Computed values

r2SCAN predicts that orthorhombic LiAlC [Pnma] has an electronic contribution to the dielectric constant from r2SCAN of 6.74.
LDA gives Ti3NbH8 [Pm-3m] a density of electronic states g(E) within roughly 0.4 eV on either side of the Fermi level of 0.445 states/eV per atom.
r2SCAN+rVV10 predicts that hexagonal RbAu₂ [P6/mmm] has a smallest principal plasma frequency ħω_p of 1.56 eV, a planar-surface α_s of 59 %, a −ε′/ε″ (1064 nm) of 4.91, a power reflection coefficient at 1064 nm of 64 %, a daylight transmittance at a film thickness of 10 nm of 55 % and an absolute reflectance anisotropy between polarizations at 1064 nm of 82 points.
an optimally tuned hybrid (PBE-based, with a spin-orbit correction) gives trigonal K₃Sn₂O₃Br [P3̄m1] a computed E_g^dir − E_g (optimally tuned hybrid) of 0.00 eV.
PBEsol+DMFT at 600 K predicts that trigonal sodium ferrite (NaFeO₂) [P3₁21] (double counting: following, kelvin: 600) has a percentage of magnetic-ion-derived states at the poorer edge of the DMFT gap E_g, reported as 0 if E_g is zero or set by a wide band of 43 %.
r2SCAN predicts that BAsO4 [P2/c] has a D_calc of 3.95 g/cm^3, a formation energy with respect to competing phases of 39 meV atom⁻¹ and an E_coh per atom of 5.19 eV per atom. As measured, BAsO4 (tetragonal, I-4) has a density of 3.64 g/cm³ (298 K).
PET-OMAD-S (machine-learned potential) gives BaMg2PAs [P4mm] a lowest zone-centre optic mode frequency (negative when imaginary) of 70.05 cm-1.
PBE gives hexagonal niobium carbide (NbC) [P6₃/mmc] (constrained to the NbN lattice) a density of electronic states g(E) within roughly 0.2 eV on either side of the Fermi level of 0.549 states/eV per atom.
PBEsol gives calcite-type lutetium borate an average volume per atom of 11.2 Å³ per atom. In experiments on it, the volume is 11.31 Å³/atom (diffraction).
MACE-MPA-0 (machine-learned potential) gives tetragonal Zr₂Ta₂C₂PN [P4/mmm] (superlattice with 3/3 periodicity) an average volume per atom of 12.9 Å³ per atom.
HSE06 gives rhombohedral rubidium lead fluoride (RbPbF₃) [R3c] a computed lowest direct bandgap of 5.69 eV.
PBE predicts that trigonal BaB₂H₂ [P3̄m1] has a formation energy of 0.10 eV per atom.
r2SCAN predicts that trigonal thallium selenite (Tl₂SeO₃) [P3̄m1] has a D_calc of 7.09 g/cm^3, a formation energy with respect to competing phases of -25 meV atom⁻¹ and an E_coh per atom of 3.41 eV per atom.
r2SCAN+rVV10 predicts that Sr2AtBrF2 [P4mm] has a formation energy of -3.22 eV per atom.
r2SCAN predicts that tetragonal Mn₅Ir₂PtN [P4/mmm] has a highest magnetic moment on any atom of 3.29 Bohr magnetons, a μ_0M of 0.00 T, an absolute spin polarisation at the Fermi level of 0.0 % and a FM stabilisation energy against the most favourable competing order of -307.7 meV per magnetic atom.
r2SCAN+rVV10 predicts that cubic Tl₂SCl₆ [Fm3̄m] has a D_calc of 4.83 g/cm^3, a formation energy with respect to competing phases of 72 meV atom⁻¹ and an E_coh per atom of 2.50 eV per atom.
HSE06 predicts that Y2Ti2O7 [P21] has a computed lowest direct bandgap of 4.74 eV.
r2SCAN+rVV10 gives trigonal MgGaSe₂Br [P3̄m1] a D_calc of 4.45 g/cm^3, a formation energy with respect to competing phases of 11 meV atom⁻¹ and an E_coh per atom of 3.50 eV per atom.
r2SCAN+U gives cubic ThVF₆ [Fm3̄m] a formation energy of -3.82 eV per atom.
HSE06 predicts that 3C-SiC [F-43m] has an average volume per atom of 10.3 Å³ per atom. Experiment gives it a volume of 10.35 Å³/atom (diffraction).
PBEsol predicts that rock-salt NaBr [Fm-3m] (at 1.5 GPa) has an average volume per atom of 24.4 Å³ per atom. In experiments on NaBr (Fm-3m) at ambient pressure, the volume is 26.65 Å³/atom (305 K, diffraction).
r2SCAN+rVV10 gives orthorhombic ordered CaBr₀.₅Cl₁.₅ [I2₁2₁2₁] a net magnetization of 0.00 μ_B/atom.
optB88-vdW gives graphite (carbon) [P6₃/mmc] an average volume per atom of 8.8 Å³ per atom. In the lab, it shows a volume of 8.82 Å³/atom (diffraction).
r2SCAN+rVV10 predicts that hexagonal TlVI₃ [P6₃/mmc] has an average volume per atom of 35.0 Å³ per atom.
PBE predicts that monoclinic rubidium molybdate (Rb₂MoO₄) [C2/m] has a D_calc of 3.67 g/cm^3, a formation energy with respect to competing phases of -175 meV atom⁻¹ and an E_coh per atom of 5.04 eV per atom. In experiments on Rb2MoO4 (C2/m), the density is 3.877 g/cm³ (I, monoclinic, X-ray powder diffraction).
r2SCAN, from the Fermi surface gives rhombohedral InTi₄N₃ [R3̄m] an average Drude plasma frequency of 2.60 eV.
r2SCAN+rVV10 gives Bi3O2S3 [I4/mmm] a CBM effective mass of 0.24 m₀.
GW (G0W0@PBE) gives AlB3N4 [P-43m] a computed bandgap of 5.12 eV.
r2SCAN+rVV10 predicts that monoclinic FeH(OH)F₂·H₂O [C2/m] has a D_calc of 2.75 g/cm^3, a formation energy with respect to competing phases of 55 meV atom⁻¹ and an E_coh per atom of 3.87 eV per atom.
r2SCAN+rVV10 gives triclinic MgFeP₈ [P1̄] a D_calc of 3.32 g/cm^3 and an E_coh per atom of 3.80 eV per atom.
r2SCAN predicts that orthorhombic Zr₄FeAl₂ [Cmmm] (remark: the magnetic order is undecided) has a highest magnetic moment on any atom of 2.81 Bohr magnetons, a μ_0M of 0.00 T, an absolute spin polarisation at the Fermi level of 0.0 % and a FM stabilisation energy against the most favourable competing order of -1 meV per magnetic atom.
G0W0@r2SCAN gives K2NiF4-type barium orthoplumbate (start: r²SCAN) a minimum direct gap from r²SCAN-based G₀W₀ of 3.34 eV and a G₀W₀/r²SCAN gap difference E_g(direct) − E_g(fundamental) of 0.63 eV.